First-principles data

Task: estimate the PET-MAD-S 1.6+D3(BJ) (machine-learned potential) result for NaLi<sub>2</sub>F<sub>3</sub> (Immm).
Answer: atomic volume 9 Å³/atom

Experiment gives unstrained MoB2 (P6/mmm) a volume of 8.14 Å³/atom (diffraction).
Q: What does GGA-PBEsol give for β-MoB<sub>2</sub> (R-3m) (+1.5% biaxial strain in the (0001) plane)?
A: The atomic volume is 9 Å³/atom.

Q: What does HSE give for Li<sub>2</sub>HgI<sub>4</sub> (Pmm2)?
A: The calculated VBM–CBM gap is 1.1 eV.

Q: What does r2SCAN+rVV10 give for Rb2Cd3SnBi4 (P-4m2)?
A: The atomic volume is 34 Å³/atom.

Task: estimate the r²SCAN result for Li<sub>2</sub>MnO<sub>2</sub> (Immm) (remark: not the ground state; doubtful: the run may have ended in a false, metastable or unconverged electronic or spin state).
Answer: wavenumber of the lowest-lying optical phonon at the Brillouin zone centre (negative if imaginary) 270.9 cm⁻¹

Q: What does r2SCAN+rVV10 give for FeTaSe<sub>3</sub> (C2/m)?
A: The atomic volume is 23 Å³/atom.

Task: estimate the r²SCAN result for NaCa<sub>2</sub>Ru<sub>3</sub>O<sub>9</sub> (P-3c1).
Answer: E<sub>f</sub> -1.8 eV/atom

Task: estimate the r²SCAN result for GdHS (P-6m2).
Answer: E<sub>f</sub> -1.7 eV/atom